First-principles data

LaRu2P2 (I4/mmm) by DFT (PBEsol) -> density of electronic states g(E) within roughly 0.2 eV on either side of the Fermi level 0.487 states/eV per atom
CaGaSiH (P3m1) by TPSS -> volume per atom 17 Å³ per atom; vs experiment: volume 17.26 Å³/atom (diffraction)
Sc2AlN3 (P-3m1) by DFT (PBE) -> volume per atom 10 Å³ per atom
Na2VO2N (C2/c) by r2SCAN+rVV10 -> volumetric mass density 3.01 g/cc, signed distance to the hull of all other phases (positive above) -7 meV/atom, cohesive energy 4.84 eV atom⁻¹
L12 Pt3Ga by DFT (r2SCAN) -> volumetric mass density 18.23 g/cc, signed distance to the hull of all other phases (positive above) 21 meV/atom, cohesive energy 5.43 eV atom⁻¹, total DOS at the Fermi energy 0.68 per eV per atom
Zn2(NH2)F3 (C2) by r2SCAN+rVV10 -> static ε_r 10
lead(II) fluoride (Fm-3m) by DFT (PBE) -> calculated E_g (direct) 4.561 eV; vs experiment: band gap 5.0 eV (cubic)
LuMgNiAl3 (Cmcm) by phonons alone in r2SCAN, at 300 K -> electronic mean free path ℓ at T = 300 K calculated with r²SCAN 12.8 nm
lead tetrafluoride (I4/mmm) by hybrid DFT (HSE06) -> calculated minimum direct energy gap 4.68 eV, volumetric mass density 5.92 g/cc, signed distance to the hull of all other phases (positive above) -154 meV/atom; vs experiment: density 6.7 g/cm³ (tetragonal, 298 K)
MgCd2Te3 (P3m1) by DFT (PBEsol) (remark: without LO-TO splitting) -> highest optical phonon frequency at Γ 256 cm^-1
alpha-germanium monotelluride (R3m) by PET-OMAD-S (machine-learned potential) -> lowest ω_opt(Γ) (< 0 if imaginary) 74.02 cm^-1
NaCoF3 (Cmcm) by r2SCAN+U -> volume per atom 11 Å³ per atom; vs experiment: NaCoF3 (Pnma): volume 11.83 Å³/atom (293 K, diffraction)
ordered Si0.5Sn0.5 (R-3m) by PW91 -> calculated bandgap energy 0.0 eV
CsBiHgSe3 (Cmcm) by r2SCAN with spin-orbit coupling -> VBM spin splitting (r2SCAN) 0.000 meV, r2SCAN Rashba coefficient α_R at the valence band maximum 0.00 eV Å, r²SCAN spin-splitting energy ΔE at the CBM 0.000 meV, Rashba parameter at the conduction band minimum (r2SCAN) 0.00 eV Å, valley splitting energy at the top of the valence band with the r2SCAN meta-GGA 0.000 meV
silver tetrafluoroaurate (I4/mcm) by hybrid DFT (HSE06) -> calculated bandgap energy 2.7 eV
Ac2Th2O6Te (Cmcm) by DFT (r2SCAN) -> smallest splitting between the lowest and next conduction bands near the conduction band minimum 0.00 eV, minimum energy spacing between the highest and second-highest valence bands near the band edge 0.00 eV, magnitude of the exchange splitting of the conduction band edge 0.00 eV, energy separation between the VBM and the opposite-spin valence band edge 0.00 eV